HSE06 gives KNaO (space group P-62m, No. 189) a calculated least direct gap of 3.38 eV.
HSE06 predicts that Cs3Ni(CN)3 (space group P-62m, No. 189) has a calculated least direct gap of 2.47 eV.
HSE06 predicts that PbHfF6 (space group R-3, No. 148) has a calculated least direct gap of 7.46 eV.
r²SCAN predicts that Sr2BiNbO6 (space group R3, No. 146) has a calculated least direct gap of 4.27 eV.
HSE06 predicts that Lu2CS (space group R-3m, No. 166) has a calculated least direct gap of 0.86 eV and a density of 9.31 g/cm³.
HSE06 gives CuHgSCl (space group Pmc21) a calculated least direct gap of 2.01 eV.
HSE06 gives TlOCl (space group R-3m, No. 166) a calculated least direct gap of 2.02 eV.
HSE06 predicts that Y4N2S3 (space group P-3m1, No. 164) has a calculated least direct gap of 2.66 eV.
r²SCAN+U+rVV10 predicts that MnV3(OH)12 (space group P1, No. 1) has a calculated least direct gap of 0.95 eV.
r²SCAN+rVV10 gives CuAlSi2P4 (space group I-4, No. 82) a calculated least direct gap of 1.18 eV.
HSE06 predicts that KInSbH (space group P3m1, No. 156) has a calculated least direct gap of 1.37 eV.
Experiment gives AgBiP2Se6 (R-3) a smallest direct gap of 1.67 eV (20 K, micro-thermoreflectance). HSE06 gives AgBiP2Se6 (space group R-3, No. 148) a calculated least direct gap of 2.06 eV.
HSE06 gives KZnP (space group P63/mmc) a calculated least direct gap of 1.77 eV.
HSE06 gives Na4SO5 (space group C2/c, No. 15) a calculated least direct gap of 4.45 eV.
HSE06 gives RaBaFe2O5 (space group C2, No. 5) a calculated least direct gap of 4.14 eV.
HSE06 gives CsNbS2 (space group P63/mmc) a calculated least direct gap of 1.34 eV.
Experiment gives CsLiMoO4 (F-43m) an optical gap of 4.2 eV (single crystal, optical absorption edge). HSE06 gives cubic CsLiMoO4 a calculated least direct gap of 6.14 eV.
HSE06 predicts that LiAg2AlF6 (space group Fm-3m, No. 225) has a calculated least direct gap of 4.85 eV.
r²SCAN predicts that Y3CHSe2 (space group P63/mmc, No. 194) has a calculated least direct gap of 0.98 eV.
HSEsol gives HfNBr (space group Pmmn) a calculated least direct gap of 3.16 eV, a density of 6.93 g/cm³ and an energy above competing phases of 17 meV/atom.
HSE06 predicts that RhSbTe (space group Pca21, No. 29) has a calculated least direct gap of 0.90 eV.
Experiment gives SrGeO3 (Pm-3m) a smallest direct gap of 3.5 eV (cubic perovskite). HSE06 gives cubic perovskite SrGeO3 a calculated least direct gap of 2.73 eV.
In the lab, Cs2LiYCl6 (Fm-3m) shows a band gap of 7.5 eV (estimate from optical spectroscopy) and a density of 3.31 g/cm³. PBE0 gives elpasolite Cs2LiYCl6 (space group Fm-3m) a calculated least direct gap of 7.15 eV and a density of 3.26 g/cm³.
rev-vdW-DF2 gives TlPb2S2F (space group P3m1, No. 156) a calculated least direct gap of 0.64 eV.
HSE06 gives Mg3Cd3Se2S4 (space group P-4m2, No. 115) a calculated least direct gap of 2.35 eV.
HSE06 gives TiOF2 (space group P4/mmm, No. 123) a calculated least direct gap of 3.79 eV.
HSEsol gives KSnP (space group P63mc, No. 186) a calculated least direct gap of 1.55 eV, a density of 3.64 g/cm³ and an energy above competing phases of -60 meV/atom.
Experiment gives Bi2GeTe4 (R-3m) a band gap of 0.2 eV. r²SCAN+rVV10 predicts that Bi2GeTe4 (space group R-3m) has a calculated least direct gap of 0.87 eV.
HSE06 predicts that Ca3SiN3 (space group R-3) has a calculated least direct gap of 1.37 eV.
PBE gives Cu2BeAl2S5 (space group C222, No. 21) a calculated least direct gap of 1.74 eV.
HSE06 predicts that K2SnF6 (space group P-3m1, No. 164) has a calculated least direct gap of 7.86 eV.
HSE06 predicts that GaGe3As (space group R-3m, No. 166) has a calculated least direct gap of 0.85 eV.